Simulation summary

We ran r²SCAN with HSE06 band edges on an O vacancy (V_O) in Ge₂ON₂ (Cmc2₁) and found that its emission FWHM at 300 K for electron capture in charge state +2 is 0.82 eV.

When holes in ordered CuInSe₀.₅S₁.₅ (C2) is calculated with HSE06 + SOC, the peak relaxation-time-normalized power factor at 300 K is 16 ×10¹⁰ W/(m K² s), the peak relaxation-time-normalized power factor at 600 K is 45 ×10¹⁰ W/(m K² s) and the peak relaxation-time-normalized power factor at 900 K is 72 ×10¹⁰ W/(m K² s).

We ran r²SCAN on Mg₃RhAg₂In₃ (P-62m) and found that its incompressibility is 76 GPa.

We ran r²SCAN on Sc2Ru2C3 (C2/m) and found that its average interband contribution to Im(ε) in the 800–2500 nm range is 34.

We ran r²SCAN on CoNi₂Ga₄ (I4/mmm) and found that its unscreened plasma frequency is 5.98 eV, its vF,rms is 6.75 ×10⁵ m/s, its λ × ρ0 is 9.91 ×10⁻¹⁶ Ω m², its smallest intraband plasma frequency is 5.74 eV, its max. plasma freq. is 6.44 eV and its resistivity–mean free path product along the best axis is 8.53 ×10⁻¹⁶ Ω m².

We ran r²SCAN+rVV10 with HSE06 band edges on monolayer MoSSe (S side down) on VS2 (remark: this method failed a lab check: a barrier's change between two contacts, against spectra) and found that its Ec − EF at the interface is 1.11 eV and its EF − Ev at the interface is 0.839 eV.

We ran r²SCAN+rVV10 with HSE06 band edges on a ZnSiAs₂(100)/TiO₂(112) (I4₁/amd) junction and found that its valence band discontinuity ΔEv (positive if higher in ZnSiAs₂) is 2.90 eV and its conduction band discontinuity ΔEc (positive if higher in ZnSiAs₂) is 1.00 eV.

We ran r²SCAN on RuSe₂ (Pnnm) and found that its volume per atom is 18 A^3/atom. Experimentally, RuSe2 (Pa-3) has a volume of 17.41 Å³/atom (diffraction).

When Sr₂CrNpO₆ (I4/m) is calculated with r²SCAN+U, the E_form is -3.2 eV per atom.

We ran r²SCAN on BaY₃Ir (P2₁/m) and found that its calculated energy gap is 0.0 eV.

When YAuF₆ (P4/mnc) is calculated with r²SCAN, the E_form is -2.8 eV per atom.

When Zr2TiZnN (P4/mmm) is calculated with r²SCAN, the interband ε2 at 3 eV is 16 and the interband ε2 at 5 eV is 6.4.